r2SCAN+rVV10 predicts that Pa$_{3}$TlRb$_{2}$Se$_{8}$ [Cm] has a calculated SOC-corrected band gap of 0.00 eV. HSE06 predicts that Be on Si's site next to interstitial F in 4H-SiC [P63mc] (remark: the host may rearrange around Be_Si–F_i(+1); Be_Si–F_i can rearrange into a lower defect) has an E$_{bind}$ (positive = bound) for Be$_{\mathrm{Si}}$ (q = 0) + F$_{\mathrm{i}}$ (q = +1) → (Be$_{\mathrm{Si}}$-F$_{\mathrm{i}}$) (q = +1) of 2.66 eV. HSE03 predicts that HfTiSb [I4/mmm] (remark: without LO-TO splitting) has an ω$_{max}$(Γ) of 226 cm-1. r2SCAN shifted to the HSE06 gap predicts that Li4RaB2N4 [C2/c] has a n$_{∞}$ of 2.01, a high-frequency relative permittivity of 4.03, a refractive index at a wavelength of 589 nm of 2.06, a long-wavelength Δn of 0.138, a birefringence at 589 nm of 0.154 and a constringence of 26. r²SCAN predicts that PdRhMo$_{2}$ [P4/mmm] has an absorption cross section per unit volume of a small sphere in water from 400 to 700 nm of 8.2 μm²/μm³ and an absorption cross section per unit volume of a small sphere in water from 700 to 1350 nm of 2.8 μm²/μm³. r2SCAN with HSE06 band edges predicts that a hydrogen interstitial defect in Al$_{3}$Sr$_{3}$Ge$_{2}$SbO$_{14}$ [P321] (in the growth that favours it most) has a formation energy at the VBM for charge state +1 of -2.04 eV and a formation energy at the VBM for charge state -1 of 6.01 eV. r2SCAN+rVV10 gives ErHCl [R-3m] a volume per atom of 18 Å³ per atom. Experiment gives it a volume of 17.95 Å³/atom (diffraction). PBEsol gives Al$_{5}$RhW$_{4}$ [P4/m] a K$_{0}$ of 189 GPa. HSE06 gives Te substituting for I (site 2 of 2) in a sheet of Bi2SSeI2 (1 in 12) (remark: doubtful) an E$_{vac}$ − E$_{VBM}$ of 6.5 eV. r²SCAN predicts that Ga$_{8}$NiMg$_{2}$ [P4/mmm] has a K$_{0}$ of 70 GPa. r2SCAN+U gives NpMnCa$_{2}$O$_{6}$ [R-3] an energy above hull (E$_{hull}$) of 82 meV atom⁻¹ and a density ρ of 5.87 g cm⁻³. r²SCAN gives the (001) surface of Cu4Ag3 [I4/mmm] an E$_{surf}$ of 1.0 J m-2. r2SCAN+U+rVV10 gives V$_{3}$BrCl$_{2}$F$_{6}$ [C2/m] a magnetic moment of 0.0 μB/atom. r2SCAN with spin–orbit coupling predicts that GaCo$_{4}$Ti [F-43m] has a spin part of the magnetisation of 0.94 T. r2SCAN with HSE06 band edges gives cobalt substituting for zinc in TaZnO$_{3}$F [P-1] (remark: further charges may be stable) a transition level ε(3+/2+) measured from the VBM of 0.59 eV, a transition level ε(3+/2+) measured down from the CBM of 5.38 eV, a transition level ε(2+/1+) measured from the VBM of 0.75 eV, a transition level ε(2+/1+) measured down from the CBM of 5.22 eV, a transition level ε(1+/0) measured from the VBM of 2.24 eV and a donor ionization energy (1+/0) of 3.74 eV. HSE06 gives beryllium substituting for aluminum in silver aluminium oxide (AgAlO$_{2}$) [Pna2$_{1}$] (remark: further charges may be stable) an acceptor ionization energy (0/1-) of 0.77 eV and a transition level ε(0/1-) measured down from the CBM of 1.62 eV. r²SCAN gives In$_{5}$Zn$_{2}$Sr [Immm] a plasma energy of 4.74 eV, a square root of the mean-square Fermi velocity of 7.73 ×10⁵ m/s, a bulk resistivity × electron mean free path of 18.6 ×10⁻¹⁶ Ω m², an ω$_{p}$,min of 4.30 eV, a largest principal plasma frequency of 5.48 eV and a product of bulk resistivity and mean free path (ρ$_{0λ}$) along the optimal axis of 14.6 ×10⁻¹⁶ Ω m². HSE06 gives TaCoIrAl [Pmmm] (on the lattice of TaRuIrAl) a D(E) averaged from about 0.2 eV below to about 0.2 eV above E$_{F}$ of 0.261 states/eV per atom, a spin polarisation of the electronic states near the Fermi level of 45.02 % and a largest on-site spin moment of 1.831 μ_B. r²SCAN predicts that Pt$_{12}$NiFe$_{3}$ [P4/mmm] has a d$_{NN}$(Fe–Pt) of 2.69 Å, a d$_{NN}$(Ni–Pt) of 2.74 Å and a smallest platinum–platinum separation d$_{min}$ of 2.74 Å. r²SCAN gives LiCuPaS3 [P21/m] a band center ε_3p − E$_{VBM}$ of occupied S states of -4.09 eV. r²SCAN gives Ga$_{4}$Pt$_{2}$MgSc [Amm2] an absorption cross section per unit volume of a small sphere in water from 400 to 700 nm of 15 μm²/μm³ and an absorption cross section per unit volume of a small sphere in water from 700 to 1350 nm of 5.6 μm²/μm³. r²SCAN predicts that Ca$_{7}$Ba$_{6}$ [R-3m] has a calculated energy gap of 0.0 eV. r2SCAN+rVV10 gives CNS$_{2}$F$_{5}$ [P-1] an enthalpy of formation of -1.1 eV per atom. r²SCAN predicts that AlFeY$_{2}$C [P4/mmm] (remark: metallic, and in good metals electrons carry most of the heat) has a ratio of bulk modulus to shear modulus of 1.56, a longitudinal wave velocity of 5.98 km s⁻¹, a transverse speed of sound of 3.51 km s⁻¹, an average sound velocity of 3.89 km s⁻¹, a Θ$_{D}$ of 436 K and an amorphous limit of the lattice thermal conductivity of 1.0 W/m-K.